{"formula": "Sr8Al12O24S2 (I-43m, 46 atoms per cell)", "source": "measured", "volume of the unit cell [Å³]": 793.3}
{"formula": "Li8Nd7Ge10 (Cmmm, Z = 2, 200 K, diffraction)", "source": "measured", "volume of the unit cell [Å³]": 1020}
{"formula": "Mn2AlB2 (Cmmm, Z = 2, powder XRD)", "source": "measured", "volume of the unit cell [Å³]": 93.54}
{"formula": "La(SiPt)2 (P4/nmm, 10 atoms per cell, polycrystal, 295 K, powder X-ray diffraction)", "source": "measured", "volume of the unit cell [Å³]": 181.1}
{"formula": "SnS2 (hexagonal, P-3m1, Z = 1)", "source": "measured", "volume of the unit cell [Å³]": 67.99}
{"formula": "Ta5Ge3 (D8_8, P63/mcm, Z = 2)", "source": "measured", "volume of the unit cell [Å³]": 260.2}
{"formula": "V (bcc, Im-3m, 2 atoms per cell)", "source": "measured", "volume of the unit cell [Å³]": 27.74}
{"formula": "MnH4Cl2O2 (C2/m, Z = 2, diffraction)", "source": "measured", "volume of the unit cell [Å³]": 237.9}